Simulation summary

With DFT-r2SCAN, we obtain for FeCoRh (I4mm) a colour CIELAB (L*) of 80, a colour CIELAB (a*) of 2, a colour CIELAB (b*) of 2 and a colour CIELAB (C*) of 3.
Calculations on SrRuO3 (Pnma) with DFT-r2SCAN yield a shear modulus of 78 GPa and a Young's modulus of 205 GPa. In the lab, it shows a shear modulus of 60.1 GPa (sound velocities) and a Young's modulus of 161 GPa (sound velocities).